Calculated properties

Compound; Space group; Case; lab value; Theory; Result
monoclinic Bi2OS2; C2/m; -; -; perturbation theory (r2SCAN); electronic contribution to the dielectric constant as entered in AMSET 8.4
hexagonal HfS2; P6_3/mmc; -; HfS2 (hexagonal, P-3m1): density 6.03 g/cm³ (theoretical density); r2SCAN+rVV10; "energy above the ground-state hull 26 meV per atom; cohesion energy 6.06 eV per atom; theoretical density 5.47 g/cm3; formation enthalpy with spin-orbit coupling -1.778 eV per atom"
tetragonal SrNi2As2; I4/mmm; neutral Sr vacancy, μ_Sr at the Sr-rich limit; -; r²SCAN; E_form 3.4 eV
monoclinic La2Zr2O7; C2/m; -; -; rSCAN; calculated smallest valence-to-conduction band gap at the same k-point 4.694 eV
PbFCl-type BiOBr; -; -; -; r2SCAN+rVV10 shifted to the HSE06 gap; "photon energy hν at the 1 per micron onset of direct absorption 3.80 eV; calculated absorption onset relative to the band gap 0.76 eV; photon energy hν at the 10 per micron onset of direct absorption 4.29 eV; absorption coefficient at 589 nm from direct transitions 0.00 per μm; η_max of an ideal 0.5 μm thick solar cell (direct transitions only) 0.3 %"
wolframite-type NiWO4; -; (010) in-plane biaxial strain of +2%; NiWO4 (P2/c): ordered moment 2.25 μB (for Ni, by neutron diffraction, on a single crystal); vdW-DF2; "largest on-site spin moment 1.579 μB; median optical excitation energy 4.154 eV; E_strain 6.411 meV per atom; mean in-plane stress σ∥ (positive = tensile) 4.514 GPa"
Hf4Nb4InGa; Cmmm; -; -; PET-OMat-S (machine-learned potential); volume 20 Å³ per atom
tetragonal ordered LiHf0.5Zr0.5PtGa; P-4m2; -; -; HSE06; calculated band gap Eg 1.8 eV